Task: estimate the r2SCAN meta-GGA result for Cu3VSe2S2 [Cmm2] (at 300 K).
Answer: a-axis lattice thermal conductivity 8.7 W/(m·K), lattice thermal conductivity along the b axis 8.4 W/(m·K) and c-axis phonon thermal conductivity k$_{ph}$ 8.2 W/(m·K)

Q: What does PET-MAD-S 1.6 (machine-learned potential) give for a CuSnSb(110) slab [No. 216] (slab thickness = 11.4 Å)?
A: The specific surface energy is 0.43 J/m².

Q: What does r2SCAN with HSE06 band edges give for N on Se's site in Cs3B6H12Se4Br [P63mc] (site 6c at 0.23 0.77 0.6)?
A: The acceptor ionization energy (0/-) is 2.33 eV and the (0/-) thermodynamic transition level below the conduction band edge is 3.29 eV.

Q: What does r2SCAN meta-GGA give for rock-salt indium monoarsenide?
A: The mean In on-site force constant is 63 N/m and the mean As on-site force constant is 60 N/m.

Q: What does GGA-PBEsol give for CuAgSn6 [R-3]?
A: The formation energy from the elements is 0.03 eV atom⁻¹.

Q: What does r2SCAN+rVV10 give for KSmGeSe4 [P21]?
A: The splitting of the top two valence bands is 0.08 eV.

Q: What does EAM (force field) give for B20 PtAl [P213]?
A: The V/N is 15.3 Å³ per atom.

Task: estimate the r2SCAN meta-GGA result for CsCoC$_4$O$_4$ [No. 82] (-1% isotropic strain within the (001) plane).
Answer: V/N 18.2 Å³ per atom

Q: What does MACE-MPA-0 (machine-learned potential) give for a neutral vacancy on the P sublattice (V$_{P}$) in LiEuPSe$_4$ [No. 40] (relative to the pure elements, supercell of 28 atoms)?
A: The defect formation enthalpy ΔH$_f$ is 1.67 eV.

Task: estimate the r2SCAN meta-GGA result for YNi2Ga2 [P4/nmm].
Answer: total magnetic moment per atom 0.00 μB/atom

Task: estimate the HSE06 + SOC result for electron carriers in BaSnV$_2$O$_8$ [No. 12].
Answer: peak relaxation-time-normalized power factor at 300 K 16 ×10¹⁰ W/(m K² s), peak relaxation-time-normalized power factor at 600 K 25 ×10¹⁰ W/(m K² s) and peak relaxation-time-normalized power factor at 900 K 28 ×10¹⁰ W/(m K² s)

Q: What does r2SCAN meta-GGA give for TaVSi [No. 189]?
A: The interband ε$_2$ at 3 eV is 16 and the interband ε$_2$ at 5 eV is 9.3.

In experiments on Na2BeSi2O6 (Fdd2), the volume is 11.67 Å³/atom (diffraction).
Task: estimate the r2SCAN meta-GGA result for Na2BeSi2O6 [Fdd2].
Answer: V/N 11.5 Å³ per atom

Q: What does r2SCAN meta-GGA give for Sr$_2$Ir [No. 12]?
A: The optical dielectric constant (real part, 633 nm) is 1.6 and the ε″(633 nm) is 11.

Task: estimate the PET-OMAD-S+D3(BJ) (machine-learned potential) result for Rb$_2$MgC$_2$O$_6$ [No. 166].
Answer: bulk modulus 62 GPa

Task: estimate the r2SCAN meta-GGA result for RaLa$_2$H$_8$ [No. 71].
Answer: convex hull distance ΔE$_{hull}$ 24 meV per atom, cohesion energy 3.17 eV atom⁻¹, volumetric mass density 5.71 g/cm^3 and spin-orbit-corrected formation energy per atom -0.621 eV atom⁻¹

Task: estimate the r2SCAN+rVV10 result for C$_{20}$H$_{19}$NO$_4$S [No. 1].
Answer: N 2p orbital occupancy per atom 3.2, normalized first moment of the occupied N 2p projected density of states about the VBM -6.03 eV, S 3p orbital occupancy per atom 4.0 and normalized first moment of the occupied S 3p projected density of states about the VBM -2.08 eV

Q: What does HSE06 hybrid DFT give for Zn$_2$FeWO$_6$ [No. 1]?
A: The high-frequency relative permittivity is 4.85, the refractive index n is 2.20, the optical anisotropy Δn is 0.066, the sub-bandgap reflectance is 0.141 and the electronic polarizability is 14.6 Å³ per formula unit.

Task: estimate the HSE06 hybrid DFT result for BaIrNiGa [No. 160].
Answer: V/N 22.4 Å³ per atom

Task: estimate the r2SCAN + SOC result for TiCo$_2$Pd [No. 123].
Answer: μ$_{orb}$ of Co (spins ∥ c) 0.066 Bohr magnetons, μ$_{orb}$ of Pd (spins ∥ c) -0.001 Bohr magnetons, m$_{orb}$(Ti) for M ∥ a -0.013 Bohr magnetons and m$_{orb}$(Co) for M ∥ a 0.056 Bohr magnetons

Task: estimate the r2SCAN meta-GGA result for Rb$_2$AgScF$_6$ [No. 225].
Answer: total magnetic moment per atom 0.00 μB/atom

Task: estimate the r2SCAN meta-GGA result for CaPdPb [No. 62].
Answer: bulk modulus 65 GPa

Task: estimate the r2SCAN+rVV10 result for AuAlTe$_2$ [No. 122] (remark: with spin-orbit coupling).
Answer: E$_{compound}$ − E$_{competing}$ phases 53 meV per atom

Q: What does r2SCAN meta-GGA give for SrCa$_2$S$_3$ [No. 71]?
A: The mean Sr on-site force constant is 101 N/m, the mean Ca on-site force constant is 80 N/m and the mean S on-site force constant is 88 N/m.

Q: What does r2SCAN meta-GGA give for Ba$_2$TmNbO$_6$ [No. 225]?
A: The shear modulus μ is 93.3 GPa, the elastic modulus is 233 GPa, the ν is 0.25, the volumetric mass density is 7.10 g/cm^3, the bulk modulus B is 155 GPa and the universal anisotropy index A^U is 0.15.

Task: estimate the r2SCAN meta-GGA result for Ca$_6$MnN$_5$ [No. 193].
Answer: shear modulus μ 42 GPa and elastic modulus 108 GPa

Task: estimate the HSE06, on the structure from r2SCAN+U result for Ba2AlV2F11 [P32].
Answer: high-frequency relative permittivity 2.31

Task: estimate the GFN1-xTB (tight binding) result for NbW$_2$MoS$_8$ [No. 25].
Answer: lowest zone-center optical phonon frequency (negative if imaginary) 19.75 cm⁻¹

Q: What does r2SCAN meta-GGA give for Th$_2$ZrNbSb$_2$ [No. 71]?
A: The volumetric mass density is 9.40 g/cm^3, the E$_{compound}$ − E$_{competing}$ phases is 63 meV per atom, the cohesion energy is 5.55 eV atom⁻¹ and the electronic density of states at the Fermi level N(E$_F$) is 0.58 per eV per atom.

Q: What does r2SCAN+U give for AgZnNi$_2$F$_8$ [No. 12]?
A: The convex hull distance ΔE$_{hull}$ is 36 meV per atom and the volumetric mass density is 5.06 g/cm^3.

Task: estimate the HSE06 hybrid DFT result for lithium aluminum disulfide (LiAlS$_2$) [No. 115].
Answer: calculated minimum direct energy gap 4.38 eV

Q: What does r2SCAN meta-GGA give for CrNi$_{12}$In$_3$ [No. 123]?
A: The free-carrier plasma frequency is 2.71 eV, the v$_F$,rms is 2.07 ×10⁵ m/s, the electrical resistivity times electron MFP is 19.1 ×10⁻¹⁶ Ω m², the minimum unscreened plasma frequency is 2.20 eV, the maximum Drude plasma frequency is 2.93 eV and the product of resistivity and electron mean free path along the most favourable axis is 16.3 ×10⁻¹⁶ Ω m².